At the DFT (r2SCAN) level, Ca6Al2Bi (Immm) shows a volume of 32.6 Å³ per atom.

At the r2SCANh+SOC level, ordered Cd0.2Zn0.8Se0.8Te0.2 (Cm) shows a volume of 24.9 Å³ per atom.

At the r2SCAN+rVV10 level, PuLa2Rb3S6 (C2/m) shows a volume of 29.7 Å³ per atom.

At the hybrid DFT (HSE06) level, Ge2Se3 (P-31m) shows a volume of 32.7 Å³ per atom.

At the DFT (r2SCAN) level, CaSr2PN (P4/mmm) shows a volume of 24.1 Å³ per atom.

In experiments on Zn7Ba2F18 (P-1), the volume is 12.68 Å³/atom (diffraction). According to DFT (r2SCAN), Zn7Ba2F18 (P-1) has a volume of 12.6 Å³ per atom.

At the r2SCAN+rVV10 level, AuBa6As2 (C2/m) shows a volume of 49.5 Å³ per atom.

At the hybrid DFT (HSE06) level, Sn8Au2NiCo (I4/mmm) shows a volume of 22.3 Å³ per atom.

According to hybrid DFT (HSE06), Sr3P2O2S6 (P-3) has a volume of 22.9 Å³ per atom.

According to DFT-PBEsol, PtCaBN (P4/nmm) has a volume of 13.4 Å³ per atom.

At the DFT (LDA) level, C4Cl6 (C2/m) (remark: doubtful: it relaxed to a cell whose proportions differ from the given one's by over 8%) shows a volume of 20.1 Å³ per atom.

At the DFT (r2SCAN) level, Mg5La2 (Ibam) shows a volume of 28.5 Å³ per atom.